{"formula": "orthorhombic ZrPdSi", "sg": "Pnma", "xc": "r2SCAN meta-GGA", "elastic stiffness C44 [GPa]": 107, "elastic stiffness C55 [GPa]": 99.5, "elastic stiffness C66 [GPa]": 121}
{"formula": "trigonal NiInGaF6", "sg": "P312", "xc": "r2SCAN+U and HSE06", "highest longitudinal-optic (LO) polar mode frequency [cm^-1]": 523}
{"formula": "monoclinic PdAl2Cl8", "sg": "P2_1/c", "xc": "r2SCAN+rVV10", "modulus of rigidity (G) [GPa]": 4.8, "E [GPa]": 12.6, "negative ratio of transverse to axial strain": 0.31, "crystal density [g/cm^3]": 2.51, "bulk modulus −V(∂P/∂V) [GPa]": 10.4, "universal elastic anisotropy index": 2.6, "experiment": "density 2.36 g/cm³ (single crystal, X-ray density from cell, X-ray diffraction)"}
{"formula": "CsGeSb", "sg": "P3m1", "xc": "r2SCAN+rVV10", "m_h (∥ ab) [m_e]": 0.22, "c-axis hole mass m_h,c [m_e]": 0.16}
{"formula": "monoclinic Pr2BC", "sg": "C2/m", "xc": "r2SCAN+rVV10", "bulk modulus [GPa]": 49}
{"formula": "monoclinic Cu4ZnCdSn2S8", "sg": "C2", "case": "+1% biaxial strain in the (001) plane", "xc": "r2SCAN meta-GGA", "volume [A^3/atom]": 21}
{"formula": "rhombohedral In2Ga3As4Sb", "sg": "R3m", "case": "-2% biaxial strain in the (0001) plane", "xc": "GGA-PBEsol", "volume [A^3/atom]": 25}
{"formula": "tetragonal RbSn2Br5", "sg": "I4/mcm", "xc": "r2SCANh", "theoretical smallest direct gap [eV]": 3.38, "experiment": "band gap 3.08 eV (powder, diffuse reflectance)"}